Crystal; Space group; System; lab value; Functional; Remark; Result
Sn2PbSi5; P-42m; -1.5% uniaxial strain along [001]; -; PET-MAD-S 1.6 (machine-learned potential); without LO-TO splitting; highest-frequency Γ mode without LO–TO splitting 425 cm^-1
H3O5LiS; Pna21, No. 33; -; -; r²SCAN; -; highest polar LO phonon frequency 3019 cm^-1
PtCo5S8; F-43m, No. 216; -; -; r²SCAN; -; "Fermi-level DOS including spin-orbit effects 0.37 per eV per atom; atomisation energy per atom including spin-orbit effects 4.18 eV atom⁻¹"
HfLu2N3; P-3m1, No. 164; -; -; r²SCAN; -; "G 172 GPa; elastic modulus 408 GPa"
MnCa6N5(10-12) surface; P63/mcm, No. 193; terminated by Ca over N; -; r²SCAN; -; "E − E_VBM of occupied surface states 0.26 eV; onset of empty surface states below the bulk CB edge 0.42 eV; mean in-plane tensile surface stress 0.8 N/m"
LaMo2B6; Immm; -; -; r²SCAN; -; "lanthanum electric field gradient (Vzz) 11.1 ×10²¹ V/m²; EFG asymmetry (La) 0.55; magnitude of CQ(La) 55.4 MHz; highest La NQR frequency 11.5 MHz; molybdenum electric field gradient (Vzz) 8.63 ×10²¹ V/m²; EFG asymmetry (Mo) 0.52"
Zn4HfMg; P6/mmm, No. 191; -; -; r²SCAN; -; "reflectivity at 450 nm 47 %; reflectivity at 550 nm 54 %; reflectivity at 633 nm 52 %; reflectivity at 650 nm 50 %"
YInO3; Pnma; -; YInO3 (P63cm): volume = 13.86 Å³/atom (diffraction); HSE; -; volume per atom 12.9 Å³/atom